First-principles data

Q: What does DFT (r2SCAN) give for La2Zr2O7 [Fd-3m]?
A: The isotropic shear modulus is 89.4 GPa, the isotropic Poisson's ratio is 0.275, the elastic constant C11 is 281 GPa, the elastic constant C12 is 113 GPa, the elastic constant C13 is 113 GPa and the elastic constant C33 is 281 GPa.
Experiment gives it a shear modulus of 94.2 GPa (pyrochlore, ceramic, 298 K, fully dense value, ultrasonic pulse-echo) and a Poisson's ratio of 0.28.

Task: estimate the optB88-vdW result for w-AlN.
Answer: isotropic shear modulus 125 GPa, isotropic Young's modulus 310 GPa, isotropic Poisson's ratio 0.238, elastic constant C11 384 GPa, elastic constant C12 129 GPa and elastic constant C13 95.9 GPa
When it is measured, the shear modulus is 135 GPa (isotropic average of measured elastic constants), the Young's modulus is 330 GPa (hexagonal), the Poisson's ratio is 0.25 (hexagonal, ceramic), the C11 is 410 GPa, the C12 is 140 GPa and the C13 is 100 GPa (wurtzite, 300 K).